Simulation summary

With r2SCAN+U, we obtain for BaUCl₆ (barium uranium chloride) (#148) a convex hull distance ΔE_hull of 34 meV per atom and a density of 3.59 g/cm^3.
With r2SCAN+rVV10, we obtain for AgBi2US6 (R3) a convex hull distance ΔE_hull of 48 meV per atom, an E_coh of 4.02 eV atom⁻¹, a density of 6.30 g/cm^3 and a formation energy E_f calculated with spin–orbit coupling (SOC) of -0.691 eV atom⁻¹.
With r2SCAN+rVV10, we obtain for K₂Pb₂SeS₂ (#12) a convex hull distance ΔE_hull of 120 meV per atom, an E_coh of 3.29 eV atom⁻¹, a density of 4.69 g/cm^3 and a formation energy E_f calculated with spin–orbit coupling (SOC) of -0.821 eV atom⁻¹.
With r2SCAN meta-GGA, we obtain for BaCdV2O7 (Pnma) a convex hull distance ΔE_hull of 2 meV per atom, an E_coh of 5.55 eV atom⁻¹ and a density of 4.72 g/cm^3.
Calculations on C₁₂H₁₂ClN₃O₅ (#2) with r2SCAN+rVV10 yield a convex hull distance ΔE_hull of 390 meV per atom, an E_coh of 4.78 eV atom⁻¹ and a density of 1.62 g/cm^3.
Calculations on KLiNp₂Br₈ (potassium lithium neptunium bromide) (#2) with r2SCAN+U yield a convex hull distance ΔE_hull of 68 meV per atom and a density of 4.50 g/cm^3.
With r2SCAN+rVV10, we obtain for C₁₈H₁₇NO (#2) a convex hull distance ΔE_hull of 166 meV per atom, an E_coh of 5.10 eV atom⁻¹ and a density of 1.37 g/cm^3.
Calculations on Cs₃Sc₃SnS₈ (cesium scandium tin sulfide) (#166) with r2SCAN+rVV10 yield a convex hull distance ΔE_hull of 40 meV per atom, an E_coh of 4.60 eV atom⁻¹, a density of 3.74 g/cm^3 and a formation energy E_f calculated with spin–orbit coupling (SOC) of -1.729 eV atom⁻¹.
Calculations on Li₂Ba₃I₈ (lithium barium iodide) (#12) with r2SCAN+rVV10 yield a convex hull distance ΔE_hull of 98 meV per atom, an E_coh of 3.43 eV atom⁻¹, a density of 4.06 g/cm^3 and a formation energy E_f calculated with spin–orbit coupling (SOC) of -1.757 eV atom⁻¹.
With r2SCAN meta-GGA, we obtain for Ba3Pb2(BO3)3Cl (C2221) a convex hull distance ΔE_hull of 0.0 meV per atom, an E_coh of 5.78 eV atom⁻¹, a density of 5.74 g/cm^3 and a formation energy E_f calculated with spin–orbit coupling (SOC) of -2.569 eV atom⁻¹.
With r2SCAN meta-GGA, we obtain for Sc₂O₂Se (#164) a convex hull distance ΔE_hull of 11 meV per atom, an E_coh of 6.47 eV atom⁻¹ and a density of 4.66 g/cm^3.
With r2SCAN+rVV10, we obtain for Ca₃Te₂S (#164) a convex hull distance ΔE_hull of 46 meV per atom, an E_coh of 4.52 eV atom⁻¹, a density of 3.93 g/cm^3 and a formation energy E_f calculated with spin–orbit coupling (SOC) of -2.061 eV atom⁻¹.
Calculations on C₁₂H₁₁Br₄NO₂ (#4) with r2SCAN+rVV10 yield a convex hull distance ΔE_hull of 377 meV per atom, an E_coh of 4.52 eV atom⁻¹ and a density of 2.43 g/cm^3.
With r2SCAN+rVV10, we obtain for PbSnH2Cl8 (C2/m) a convex hull distance ΔE_hull of 18 meV per atom, an E_coh of 2.86 eV atom⁻¹, a density of 3.38 g/cm^3 and a formation energy E_f calculated with spin–orbit coupling (SOC) of -1.024 eV atom⁻¹.
With r2SCAN meta-GGA, we obtain for Zn2PaNpO8 (C2/m) a convex hull distance ΔE_hull of 62 meV per atom, an E_coh of 5.63 eV atom⁻¹, a density of 7.80 g/cm^3 and a formation energy E_f calculated with spin–orbit coupling (SOC) of -2.632 eV atom⁻¹.
Calculations on Bi₃In₅S₁₂ (bismuth indium sulfide) (#12) with r2SCAN meta-GGA yield a convex hull distance ΔE_hull of 10 meV per atom, an E_coh of 3.35 eV atom⁻¹, a density of 5.60 g/cm^3 and a formation energy E_f calculated with spin–orbit coupling (SOC) of -0.587 eV atom⁻¹.
With r2SCAN meta-GGA, we obtain for intermetallic BaIr₄In₂Sn₄ (#121) a convex hull distance ΔE_hull of 0.0 meV per atom, an E_coh of 4.87 eV atom⁻¹, a density of 10.93 g/cm^3 and a formation energy E_f calculated with spin–orbit coupling (SOC) of -0.448 eV atom⁻¹.
Calculations on CsBiVCl₆ (cesium bismuth vanadium chloride) (#149) with r2SCAN+U+rVV10 yield a convex hull distance ΔE_hull of 50 meV per atom, a density of 3.31 g/cm^3 and a formation energy E_f calculated with spin–orbit coupling (SOC) of -1.516 eV atom⁻¹.
With r2SCAN+rVV10, we obtain for CuAlP2S6 (R3) a convex hull distance ΔE_hull of 3 meV per atom, an E_coh of 3.89 eV atom⁻¹ and a density of 2.90 g/cm^3.
With r2SCAN+rVV10, we obtain for Re₂SCl₁₂ (#11) a convex hull distance ΔE_hull of 7 meV per atom, an E_coh of 3.07 eV atom⁻¹, a density of 3.70 g/cm^3 and a formation energy E_f calculated with spin–orbit coupling (SOC) of -0.739 eV atom⁻¹.
With r2SCAN+rVV10, we obtain for 3R-WSe₂ a convex hull distance ΔE_hull of 0.0 meV per atom, an E_coh of 5.21 eV atom⁻¹, a density of 9.13 g/cm^3 and a formation energy E_f calculated with spin–orbit coupling (SOC) of -0.587 eV atom⁻¹. In the lab, WSe2 (P63/mmc) shows a cohesive energy of 5.13 eV per atom (heats of formation), a density of 9.32 g/cm³ and a formation enthalpy of -190 kJ/mol (at 298 K).
With r2SCAN meta-GGA, we obtain for K2Mg(SeO3)2 (R-3m) a convex hull distance ΔE_hull of 0.0 meV per atom, an E_coh of 4.04 eV atom⁻¹ and a density of 3.62 g/cm^3.
Calculations on C₂₂H₁₄Br₂F₄N₆O₂Zn (#5) with r2SCAN+rVV10 yield a convex hull distance ΔE_hull of 294 meV per atom, an E_coh of 5.09 eV atom⁻¹ and a density of 2.03 g/cm^3.
Calculations on LaAgMgFeO₆ (#7) with r2SCAN+U yield a convex hull distance ΔE_hull of 138 meV per atom and a density of 5.84 g/cm^3.
Calculations on Sr₂ICl₃ (#38) with r2SCAN+rVV10 yield a convex hull distance ΔE_hull of 94 meV per atom, an E_coh of 4.15 eV atom⁻¹, a density of 3.13 g/cm^3 and a formation energy E_f calculated with spin–orbit coupling (SOC) of -2.603 eV atom⁻¹.
Calculations on Ba₃Sc₂PuO₉ (barium scandium plutonium oxide) (#164) with r2SCAN meta-GGA yield a convex hull distance ΔE_hull of 0.0 meV per atom, an E_coh of 6.22 eV atom⁻¹, a density of 6.66 g/cm^3 and a formation energy E_f calculated with spin–orbit coupling (SOC) of -3.379 eV atom⁻¹.
Calculations on C₄H₂CoN₂O₅S (#4) with r2SCAN+rVV10 yield a convex hull distance ΔE_hull of 186 meV per atom, an E_coh of 5.18 eV atom⁻¹ and a density of 2.56 g/cm^3.
With r2SCAN meta-GGA, we obtain for AuIrS₂ (gold iridium sulfide) (#166) a convex hull distance ΔE_hull of 0.0 meV per atom, an E_coh of 4.55 eV atom⁻¹, a density of 9.79 g/cm^3 and a formation energy E_f calculated with spin–orbit coupling (SOC) of -0.431 eV atom⁻¹.
With r2SCAN+rVV10, we obtain for Fr₂LiInSb₂ (francium lithium indium antimonide) (#72) a convex hull distance ΔE_hull of 0.0 meV per atom, a density of 6.02 g/cm^3 and a formation energy E_f calculated with spin–orbit coupling (SOC) of -0.630 eV atom⁻¹.
Calculations on C₇H₅N₄Tl (#15) with r2SCAN+rVV10 yield a convex hull distance ΔE_hull of 243 meV per atom, an E_coh of 5.05 eV atom⁻¹, a density of 3.05 g/cm^3 and a formation energy E_f calculated with spin–orbit coupling (SOC) of 0.092 eV atom⁻¹.
Calculations on BaCaAg (P21/c) with r2SCAN meta-GGA yield a convex hull distance ΔE_hull of 32 meV per atom, an E_coh of 2.51 eV atom⁻¹ and a density of 4.14 g/cm^3.
With r2SCAN+U+rVV10, we obtain for Cs₄CaMn₃Cl₁₂ (cesium calcium manganese chloride) (#229) a convex hull distance ΔE_hull of 4 meV per atom and a density of 3.51 g/cm^3.